First-principles data

formula	symmetry	case	experiment	functional	remark	result
orthorhombic intermetallic Y₂ZnAl	Immm, #71	-	-	HSE06	-	cell volume per atom 23.3 Å3/atom
monoclinic Cs₃BAs₂	C2/c, #15	300 K	-	r2SCAN+rVV10	-	a-axis phonon thermal conductivity κph 0.45 W/m-K; lattice thermal conductivity along the b axis 0.34 W/m-K; κph ∥ c 0.44 W/m-K
NiSiF6	R-3	-	-	r2SCAN+U	-	average spin moment ms per Ni site including the moments it induces 2 Bohr magnetons
monoclinic CsEuVS₄ (cesium europium vanadium sulfide)	P2₁/m, #11	-	-	r2SCAN+rVV10	-	electron DOS mass mde 2.3 m_e; CB effective density of states at 300 K 8.5e+19 cm^-3; spacing of the two lowest conduction bands in the spin channel of the CBM 0.18 eV; energy separation to the opposite-spin conduction band minimum 0.29 eV; hole mass 42 m_e; DOS effective mass m*_DOS (holes) 15 m_e
Ag2B2S3Se	C2	C2 order with 46% unlike pairs	-	PBEsol	-	cell volume per atom 16.3 Å3/atom
barytocalcite BaCa(CO₃)₂	-	-	-	r2SCAN	-	max. phonon frequency 1592 1/cm; maximum ωLO(Γ) 1591 1/cm; mean phonon frequency 524 1/cm; first-moment Debye temperature 1006 K; maximum phonon gap 304 1/cm; zero-point energy (ZPE) 97.5 meV per atom
tetragonal intermetallic MgCuGa₅	P4/mmm, #123	-	-	r2SCAN	-	Vzz(Mg) 0.24 ×10²¹ V/m²; asymmetry parameter η of the Mg EFG tensor 0.00; modulus of the magnesium nuclear quadrupole coupling e²Qq/h 1.13 MHz; highest nuclear quadrupole resonance frequency of magnesium 0.339 MHz; Vzz(Cu) 0.56 ×10²¹ V/m²; asymmetry parameter η of the Cu EFG tensor 0.00
monoclinic MgY₂Te₄ (magnesium yttrium telluride)	C2/m, #12	-	-	PBEsol	-	incompressibility 37 GPa
α-ZnP₂	-	300 K	-	r2SCAN	-	frequency ω at which the normalized cumulative κL reaches 50% 43 1/cm; frequency ω at which the normalized cumulative κL reaches 90% 84 1/cm
tetragonal BaSr₂GeO₅	I4/mcm, #140	-	-	HSE06	-	calculated minimum direct band gap 4.40 eV; calculated band gap with SOC 4.40 eV; ρ_calc 5.54 g/cm³; decomposition energy ΔEd (compound minus competing phases) 13 meV per atom
trigonal Rb₂Sc₂In₂O₇ (rubidium scandium indium oxide)	P3̄1m, #162	-	-	r2SCAN	-	total magnetic moment per atom 0.00 μ_B/atom
cubic BaTaO₃ (barium tantalum oxide)	Pm3̄m, #221	-	-	r2SCAN	-	partial DOS of Ba 5d states at EF per eV and Ba atom 0.066; partial DOS of Ta 5d states at EF per eV and Ta atom 0.92; partial DOS of O 2p states at EF per eV and O atom 0.048
ZrCo4Ag	F-43m	-	-	r2SCAN	-	ρ_calc 8.95 g/cm³
Ni2Rh4Pt3	C2/m	-	-	r2SCAN	-	ħω_p 5.13 eV; Fermi-surface rms average of vF 3.48 ×10⁵ m/s; product of resistivity and mean free path 7.28 ×10⁻¹⁶ Ω m²; lowest Drude plasma frequency 4.45 eV; ħω_p (max) 5.49 eV; product of resistivity and electron mean free path along the most favourable axis 6.50 ×10⁻¹⁶ Ω m²
ZnCd2Se3	P3m1	-	ZnCd2Se3 (alloy, P63mc): band gap = 1.99 eV (295 K, photoluminescence)	MN12-SX	-	calculated minimum direct band gap 1.520 eV
tetragonal intermetallic Mn₃Co₃Pt₂Ni₂	P4mm, #99	-	-	MACE-MPA-0 (machine-learned potential)	-	Hill shear modulus 56.69 GPa; Young's modulus E in the Hill approximation 153.2 GPa; c11 237.6 GPa; c12 108.7 GPa; c13 167.3 GPa; c33 181.2 GPa
CaCuScSeS2	Cmcm	-	-	r2SCAN + SOC	The undoped crystal's own electrons and holes change the coefficient by 10 μV/K or more up to 10¹⁸ per cm³ at 900 K, and the second set's often at heavier doping and lower temperature too. Those values hang on the gap, and on giving electrons and holes the same relaxation time. r2SCAN usually makes a gap too narrow. HSE06 gives these bands a gap of 1.64 eV	S_undoped(600 K) 17 μV/K
trigonal La₃MnGa₅O₁₄ (lanthanum manganese gallium oxide)	P321, #150	-	-	r2SCAN+U and HSE06	signs depend on the cell's orientation	e11 coefficient -0.36 C/m²; e14 coefficient 0.14 C/m²
CoAl24B7N32	P1	-	-	PBE0	the magnetic order is undecided	maximum atomic magnetic moment μ_max 2.77 Bohr magnetons; saturation magnetization 0.08 T
MgI2 on SnSe	-	-	-	r2SCAN+rVV10 with HSE06 band edges	-	conduction band offset (MgI₂ relative to SnSe) 0.608 eV
monoclinic Na₂B₈O₁₃	P2₁/c, #14	-	-	revPBE+D3	-	lattice constant a 8.429 Å; b lattice parameter 17.914 Å; c-axis lattice parameter 6.554 Å; interaxial angle β 95.30 deg
Tl3Cr2PuSe6	C2/m	-	-	r2SCAN+rVV10	-	total magnetic moment per atom 0.92 μ_B/atom
(H3O)Al(H5O2)F5·2H2O	Pc	-	-	r2SCAN+rVV10 and r2SCAN	-	maximum e33 over all directions 0.35 C/m²; absolute value of the hydrostatic piezoelectric modulus dh 5.5 pC/N; effective g33 along the optimum direction 141 mV m/N; largest squared electromechanical coupling coefficient for thickness vibration 2.4 %; peak electromechanical coupling k² of the shear thickness mode 1.9 %; maximum clamped-film piezoelectric constant e31,f 0.19 C/m²
Cd2SnSiAs4	I-4	-	-	HSE06	-	calculated VBM–CBM gap 0.92 eV